Calculated properties

LDA run on NaHO (Cmc21, orthorhombic) finished: average volume per atom = 9.0 Å3/atom; vs expt.: NaHO (P21/m): volume 10.98 Å³/atom (diffraction)
LDA run on C18H12N2Se2 (P-1, triclinic) finished: electronic DOS in a window of about ±0.4 eV centered on the Fermi energy = 0.070 states/eV per atom
HSE06 run on Sc6O (P-31m, trigonal), at a pressure of 1 GPa (remark: without LO-TO splitting) finished: highest-frequency Γ mode without LO–TO splitting = 350 1/cm
r2SCAN run on PtInSn (F-43m, cubic) finished: optical absorption per unit volume of a small spherical particle in water between 400 and 700 nm = 16 μm²/μm³, optical absorption per unit volume of a small spherical particle in water between 700 and 1350 nm = 6.4 μm²/μm³
r2SCAN run on CaScSe2 (P4/nmm, tetragonal) finished: average volume per atom = 23.0 Å3/atom
r2SCAN run on MgRuO4 (P2/c, monoclinic), temp. 300 K finished: percentage ratio of third-order to harmonic forces under classical thermal sampling = 15, percentage share of four-phonon interactions in the scattering of heat-conducting phonons = 6, Wigner coherence term as a percentage of total κL = 5
anisotropic Eliashberg theory in r²SCAN run on HfVB4 (P6/mmm, hexagonal) finished: Tc within anisotropic Migdal-Eliashberg theory at the r2SCAN level = 0.2 K
r2SCAN run on Sr2AuCu (Fm-3m) (remark: without LO-TO splitting) finished: highest-frequency Γ mode without LO–TO splitting = 133 1/cm
r²SCAN with spin–orbit coupling run on cesium hexachlorogermanate (Fm-3m, cubic), electrons in the conduction band finished: S at carrier concentration 1e+18 cm⁻³ and T = 900 K = -579 μV K⁻¹, S at carrier concentration 1e+19 cm⁻³ and T = 900 K = -382 μV K⁻¹, S at carrier concentration 1e+20 cm⁻³ and T = 900 K = -194 μV K⁻¹, S at carrier concentration 1e+21 cm⁻³ and T = 900 K = -54 μV K⁻¹
r²SCAN+rVV10 run on Rb3Bi2As (C2/c, monoclinic) finished: 4p-projected electron count per Rb site in the occupied bands = 6.0, normalized first moment of the occupied Rb 4p projected density of states about EF = -12.49 eV, 6s-projected electron count per Bi site in the occupied bands = 1.8, normalized first moment of the occupied Bi 6s projected density of states about EF = -10.68 eV, 6p-projected electron count per Bi site in the occupied bands = 3.7, normalized first moment of the occupied Bi 6p projected density of states about EF = -2.12 eV
LDA run on BaMgTe2 (P4/mmm, tetragonal) finished: C44 = 10.93 GPa, Voigt-Reuss-Hill Poisson ratio ν_VRH = 0.287, longitudinal wave velocity of the polycrystalline aggregate = 3.595 km/s, shear sound speed (polycrystalline) = 1.963 km/s, θD^el = 200.2 K
r²SCAN+U shifted to the HSE06 gap run on potassium manganate (Pnma, orthorhombic) finished: calculated E_onset − Eg = 0.12 eV, direct optical absorption onset E_onset at 10 μm⁻¹ = 3.70 eV, α_dir(589 nm) = 1.5 per μm, photovoltaic efficiency limit of a 0.5 μm film from direct optical transitions = 12.8 %
r²SCAN+U+rVV10 run on Fr3CoBr5 (I4/mcm) finished: heat of formation = -1.59 eV per atom
r²SCAN+U shifted to the HSE06 gap run on Zn2Al3CrO8 (R-3m, rhombohedral) finished: long-wavelength index of refraction = 1.82, electronic dielectric constant = 3.30, refractive index at a wavelength of 589 nm = 1.84, long-wavelength birefringence = 0.050, birefringence at 589 nm = 0.054, reciprocal dispersive power = 54
r²SCAN+rVV10 run on nitromagnesite (Mg(NO3)2·6H2O) finished: E_above_hull = 0.0 meV atom⁻¹, atomization energy per atom = 3.79 eV per atom, density = 1.77 g/cc; vs expt.: density 1.6363 g/cm³
r²SCAN+rVV10 run on galenobismutite (PbBi2S4) finished: bulk/shear modulus ratio = 1.49, vl = 2.98 km/s, transverse sound velocity = 1.77 km/s, average sound velocity = 1.96 km/s, T_Debye = 200 K, theoretical minimum κL = 0.42 W/(m·K)
r2SCAN run on CsRbSeO3 (P-3m1, trigonal) finished: electron effective mass = 2.00 m₀
r²SCAN+U run on Fe-langasite Ba3Fe3NbSi2O14 finished: saturation magnetisation μ_0M_s = 0.17 T
PBEsol run on ordered Hf0.5Ti0.5CoPdIn (P4mm, tetragonal), (1+1) SL finished: density = 10.68 g/cc, average nearest-neighbor distance ⟨dNN⟩ = 2.637 Å, lattice parameter a = 4.245 Å, c-axis lattice parameter = 6.786 Å, average distance from Hf to its 13 nearest neighbors = 2.860 Å, average distance from Ti to its 13 nearest neighbors = 2.817 Å
r2SCAN run on YAgTe2O8 (I-4, tetragonal) finished: in-plane (ab) electron effective mass = 0.39 m₀, c-axis electron effective mass = 0.41 m₀
r2SCAN run on RhPt2Au (P4mm, tetragonal) finished: calculated SOC-corrected band gap = 0.00 eV
r2SCAN run on V2CrCo3 (Cmmm) finished: absolute value of the nuclear quadrupole coupling constant of chromium = 3.28 MHz, highest NQR transition frequency for Cr = 1.67 MHz
r²SCAN+rVV10 run on rubidium hydrosulfide (P21/m, monoclinic) finished: bulk/shear modulus ratio = 2.53, vl = 3.01 km/s, transverse sound velocity = 1.53 km/s, average sound velocity = 1.72 km/s, T_Debye = 174 K, theoretical minimum κL = 0.39 W/(m·K)
r²SCAN shifted to the HSE06 gap run on Dy3FeGaSe7 (P63) (remark: 4f levels left out) finished: calculated E_onset − Eg = 0.22 eV, direct optical absorption onset E_onset at 10 μm⁻¹ = 3.19 eV, α_dir(589 nm) = 0.00 per μm, photovoltaic efficiency limit of a 0.5 μm film from direct optical transitions = 8.4 %